DFT results

[r²SCAN+SOC] Ag2BeSiTe4 in I-4, holes: maximum S²σ/τ at 300 K for abs(S) ≥ 100 μV/K = 4.5 ×10¹⁰ W/(m K² s), maximum S²σ/τ at 600 K for abs(S) ≥ 100 μV/K = 23 ×10¹⁰ W/(m K² s)
[r²SCAN+SOC] rhombohedral Al₂CO in R-3m, no. 166, holes (remark: The undoped crystal's own electrons and holes change the coefficient by 10 μV/K or more up to 10¹⁸ per cm³ at 900 K, and the second set's often at heavier doping and lower temperature too. Those values hang on the gap, and on giving electrons and holes the same relaxation time. r2SCAN usually makes a gap too narrow. HSE06 gives these bands a gap of 1.76 eV): thermoelectric power at 600 K and a carrier density of 1e+18 cm⁻³ = 671 μV/K, thermoelectric power at 600 K and a carrier density of 1e+19 cm⁻³ = 473 μV/K, thermoelectric power at 600 K and a carrier density of 1e+20 cm⁻³ = 274 μV/K, thermoelectric power at 600 K and a carrier density of 1e+21 cm⁻³ = 83 μV/K
[CAM-B3LYP] monoclinic ordered Sn₀.₅Ge₀.₅Se₂ in C2/m, no. 12 (remark: doubtful): calculated bandgap = 2.91 eV
[r2SCAN] Sc2Ni6C in Fm-3m: electronic density of states at the Fermi level N(E_F) = 0.72 per eV per atom
[r2SCAN] LaScPd6 in P4/mmm: CIE L* = 78, CIE 1976 a* coordinate = -2, b* value = -3, colour coordinate C* (CIELAB) = 4
[r2SCAN] hexagonal tin niobium sulfide (SnNbS₂) in P6₃/mmc, no. 194: tin phonon band centre = 66 cm^-1, niobium phonon band centre = 214 cm^-1, sulfur phonon band centre = 296 cm^-1
[r2SCAN] trigonal Sc₃PS₂ in P-3m1, no. 164: wavelength of the dip in reflectivity = 610 nm, reflectivity at the dip = 14 %
[r2SCAN] Mn4Fe3B4 in P-4m2: total magnetic moment per atom = 1.46 μB per atom
[r2SCAN] orthorhombic Co-Ni-Ir compound CoNi₃Ir₂ in Fddd, no. 70: plasma energy = 3.81 eV, r.m.s. Fermi speed = 2.66 ×10⁵ m/s, electrical resistivity times electron MFP = 10.4 ×10⁻¹⁶ Ω m², smallest intraband plasma frequency = 3.16 eV, maximum plasma frequency = 4.37 eV, resistivity–mean free path product along the best axis = 8.06 ×10⁻¹⁶ Ω m²
[r2SCAN] rhombohedral Sr-Cu-Zn compound SrCuZn₂ in R-3m, no. 166: magnitude of e²qQ/h at the Cu site = 18.3 MHz, maximum copper nuclear quadrupole resonance (NQR) frequency = 9.14 MHz, electric field gradient V_zz at Zn = 8.23 ×10²¹ V/m², asymmetry parameter of the electric field gradient at Zn = 0.00, magnitude of e²qQ/h at the Zn site = 24.3 MHz, maximum zinc nuclear quadrupole resonance (NQR) frequency = 7.28 MHz
[r2SCAN] tetragonal thallium tungsten oxide (Tl₄WO₅) in I4/m, no. 87: m_n* parallel to the (001) plane = 1.1 mₑ, electron m* (∥ c) = 0.68 mₑ
[r2SCAN] LaPTe in Pnma, (010) surface, 4.0 Å film: surface ionization potential = 5.34 eV
[r2SCAN] orthorhombic copper gallium oxide (CuGa₃O₅) in Pnma, no. 62: volume = 10.8 A^3/atom
[r²SCAN+rVV10 and r²SCAN] tetragonal BaCa₂SbAs in P4mm, no. 99: Fröhlich coupling constant α for electrons = 1.74, e⁻ polaron binding energy = 30 meV, polaron effective mass m*_p (electron) = 0.73 mₑ, dimensionless Fröhlich hole–phonon coupling constant = 2.71, binding energy of the hole polaron = 47 meV, polaronic hole mass = 2.2 mₑ
[r2SCAN] rhombohedral Ag-Cu-In compound AgCu₂In₄ in R-3m, no. 166: heat of formation = -0.03 eV/atom
[r2SCAN] orthorhombic Cu₃VSe₂S₂ in Cmm2, no. 35, T = 600 K: lattice thermal conductivity κ_L = 3.7 W/(m K), isotope-pure lattice thermal conductivity (LTC) = 3.7 W/(m K), lattice thermal conductivity at a grain size of 100 nm = 2.3 W/(m K), phonon thermal diffusivity D_ph = 1.9 mm²/s, isochoric heat capacity per unit volume = 1.96 MJ/(m³ K), heat-capacity-weighted anharmonic phonon linewidth as a percentage of frequency = 3.8
[r²SCAN+rVV10] PbAcO2Cl in I4mm: conduction-band effective mass = 0.48 mₑ
[r2SCAN] orthorhombic magnesium ruthenium rhodium arsenide (Mg₂RuRhAs₂) in Ibam, no. 72: wavelength of the dip in reflectivity = 520 nm, reflectivity at the dip = 36 %
[HSEsol] ErOH in F-43m: calculated bandgap = 1.42 eV
[PET-MAD-S 1.6+D3(BJ) (machine-learned potential)] wurtzite-derived Mg₂PN₃: volume = 10.6 A^3/atom; vs measured: volume = 10.87 Å³/atom (diffraction)
[r2SCAN] clinoenstatite-type MgGeO₃: bulk elastic modulus = 128 GPa; vs measured: bulk modulus = 127 GPa (high-clinoenstatite, powder, 298 K, Birch-Murnaghan fit with K' fixed at 4, high-pressure XRD)
[r2SCAN] tetragonal Zr-Cu-Sn compound ZrCuSn₂ in P4/nmm, no. 129, neutral v_Zr, zirconium chemical potential at its upper limit: formation energy before relaxation = 2.73 eV, net moment change = 0.0 μB
[LDA] monoclinic HfZr₂SSe₅ in Cm, no. 8 (remark: doubtful): conduction-band effective mass = 0.48 mₑ
[r²SCAN+SOC] orthorhombic NaLi₂AsO₄ in Pmn2₁, no. 31: r²SCAN bandgap including SOC = 4.94 eV
[r²SCAN+rVV10] cubic cesium lithium bismuth bromide (Cs₂LiBiBr₆) in Fm-3m, no. 225: bulk elastic modulus = 22 GPa
[HSE06] ordered Hf₀.₅Zr₀.₅O₂ in Pc, no. 7, Al_Hf-W_Hf pair, ordered alloy (remark: some electrons of Al_Hf–W_Hf(-4) may be the host's own; Al_Hf–W_Hf(-4) may not be converged; some electrons of Al_Hf–W_Hf(-5) may be the host's own; Al_Hf–W_Hf(-5) may not be converged): ε(−4/−5) − E_v = 5.24 eV, E_c − ε(−4/−5) = 0.34 eV
[LAK] beta-Ga2O3 in C2/m: heat of formation = -2.15 eV/atom; vs measured: formation enthalpy = -1091 kJ/mol
[r²SCAN-L] monoclinic tantalum chloride (TaCl₄) in C2/m, no. 12: heat of formation = -1.52 eV/atom; vs measured: formation enthalpy = -705 kJ/mol (monoclinic, 298 K)
[r²SCAN+rVV10] monoclinic rubidium sodium indium iodide (Rb₂Na₃InI₆) in C2/m, no. 12: energy above the hull (EAH) = 28 meV per atom, atomization energy per atom = 2.73 eV/atom, density = 3.96 g/cc, formation energy with SOC = -1.351 eV/atom
[HSE06] tetragonal lanthanum molybdenum oxide (La₂MoO₆) in I4₁/acd, no. 142, O 1s core level: core-level-to-VBM binding energy difference = 526.81 eV
[r²SCAN+rVV10] orthorhombic barium gadolinium copper selenide (BaGdCuSe₃) in Cmcm, no. 63: barium phonon band centre = 84 cm^-1, gadolinium phonon band centre = 107 cm^-1, copper phonon band centre = 112 cm^-1, selenium phonon band centre = 141 cm^-1
[optB88-vdW] tetragonal AgAlSiSe₄ in I-4, no. 82: heat of formation = -0.56 eV/atom